Experimentally, Ca3Ti2O7 (Cmc21) has a band gap of 3.94 eV (single crystal, 300 K, optical absorption). Calculations on Ruddlesden-Popper Ca3Ti2O7 with r2SCAN yield a theoretical minimum vertical gap between the valence and conduction bands of 2.95 eV.